Computed values

Within WC, rock salt ZrN in Fm-3m ((001)-plane biaxial strain: -1.5%) is found to have a cell volume per atom of 11.6 A^3/atom. Experiment gives unstrained ZrN (Fm-3m) a volume of 11.99 Å³/atom (diffraction).

Within PBE, rhombohedral Cd1 Te2 Zn1 in R3m is found to have a cell volume per atom of 32.7 A^3/atom.

Within PBEsol, antifluorite K2Se is found to have a cell volume per atom of 36.4 A^3/atom. Measurements on it find a volume of 37.69 Å³/atom (diffraction).

Within r2SCAN+U, trigonal F18 Mn5 Ni3 Zn1 in P321 is found to have a cell volume per atom of 12.0 A^3/atom.

Within vdW-DF-cx, trigonal Ba2 La1 N2 in P-3m1 is found to have a cell volume per atom of 26.3 A^3/atom.

Within r2SCAN+rVV10, CsTlO in C2/m is found to have a cell volume per atom of 27.4 A^3/atom.

Within PBEsol, tetragonal Cu2 Li1 P2 in I4/mmm is found to have a cell volume per atom of 13.9 A^3/atom. Experimentally, it has a volume of 14.43 Å³/atom (diffraction).

orthorhombic F1 K3 Mn2 P2 in Imm2 was studied in r²SCAN, where its cell volume per atom equals 22.8 A^3/atom.

orthorhombic Ga1 In1 S3 in Cmc2_1 was studied in PBE, where its cell volume per atom equals 22.8 A^3/atom.

Within r²SCAN, tetragonal As1 Ca1 Pt1 in I4_1md is found to have a cell volume per atom of 21.4 A^3/atom.

Within r²SCAN, cubic Ni4 Pb1 Y1 in F-43m is found to have a cell volume per atom of 14.7 A^3/atom.

cubic Ca1 Pb3 in Pm-3m was studied in PBEsol, where its cell volume per atom equals 28.7 A^3/atom. In experiments on it, the volume is 29.25 Å³/atom (diffraction).

Within MEAM (force field), L10 NiPd in P4/mmm (superlattice with 1/1 periodicity) is found to have a cell volume per atom of 13.1 A^3/atom.

Within r2SCAN+rVV10, CsLiPt in P63/mmc is found to have a cell volume per atom of 27.8 A^3/atom.

cubic H3 K1 Mg1 in Pm-3m was studied in r²SCAN, where its cell volume per atom equals 12.7 A^3/atom. In experiments on it, the volume is 13.04 Å³/atom (diffraction).

Within r²SCAN, La12Pd2Ag5 in Immm (no spin) is found to have a cell volume per atom of 30.9 A^3/atom.